| formula | symmetry | case | functional | volume [Å³/atom] | measured |
|---|---|---|---|---|---|
| Co$_{8}$Ni$_{24}$Si$_{32}$C | Cm, no. 8 | spin-paired calculation | r2SCAN | 12 | - |
| rubidium hexafluoroantimonate | R-3, no. 148 | - | r2SCAN | 16 | - |
| scandium tin nitride Sc$_{2}$SnN$_{3}$ | P-3m1, no. 164 | - | PBEsol | 12 | - |
| francium nickel chloride Fr$_{2}$NiCl$_{5}$ | P4/mmm, no. 123 | - | r²SCAN+U+rVV10 | 33 | - |
| Ni-Au-In compound Ni$_{3}$AuIn$_{8}$ | Pm-3m, no. 221 | - | r2SCAN | 21 | - |
| Ti3MnRu4 | P4/mmm | - | r2SCAN | 14 | - |
| lithium chromium hydride Li$_{3}$CrH$_{6}$ | C2/m, no. 12 | - | PET-OMat-S (machine-learned potential) | 8 | - |
| Li$_{3}$Lu$_{4}$Mg$_{3}$Ni$_{4}$Bi$_{7}$ | R3, no. 146 | - | r2SCAN | 23 | - |
| ordered Cd$_{0.75}$Zn$_{0.25}$S$_{0.5}$Se$_{0.5}$ | P3m1, no. 156 | - | Stillinger-Weber (force field) | 25 | - |
| bismuth scandium sulfide BiSc$_{3}$S$_{6}$ | P2$_{1}$/m, no. 11 | - | r²SCAN+rVV10 | 21 | - |
| ordered In$_{0.75}$Ga$_{0.25}$Se | R3m, no. 160 | - | r²SCAN+D3(BJ) | 28 | - |
| cadmium zinc telluride Cd$_{2}$ZnTe$_{3}$ | C2, no. 5 | - | HSE06 | 33 | - |
| calcium palladium oxide CaPdO$_{3}$ | P6$_{3}$mc, no. 186 | - | r²SCAN+rVV10 | 13 | - |
| Ca-Au-Ga compound Ca$_{2}$Au$_{3}$Ga | Pmm2, no. 25 | - | OFR2 | 22 | - |
| radium cerium sulfide RaCeS$_{3}$ | Pnma, no. 62 | - | r²SCAN+rVV10 | 29 | - |
| strontium molybdenum oxide Sr$_{3}$MoO$_{6}$ | C2/m, no. 12 | -2.25% [010] uniaxial strain | PET-MAD-S 1.6 (machine-learned potential) | 15 | - |
| thallium lanthanum magnesium telluride TlLaMgTe$_{3}$ | Cmcm, no. 63 | - | r²SCAN+rVV10 | 35 | - |
| RhSnS4 | P2/m | - | r²SCAN+rVV10 | 20 | - |
| ordered HfPtZn$_{0.75}$Cd$_{0.25}$ | P-1, no. 2 | - | PBEsol | 17 | - |
| NiCuAl | Imma | at 6 GPa | r2SCAN | 12 | - |
| calcium iron boride Ca$_{2}$FeB$_{10}$ | Pbam, no. 55 | - | r2SCAN | 10 | - |
| lithium manganese protactinium selenide Li$_{2}$MnPaSe$_{4}$ | I-4m2, no. 119 | - | r2SCAN | 22 | - |
| Li3Zn2Sn4 | P63/mmc | - | r2SCAN | 22 | volume = 21.82 Å³/atom (293 K, diffraction) |
| thallium strontium fluoride TlSrF$_{3}$ | Pm-3m, no. 221 | - | MS1 | 22 | - |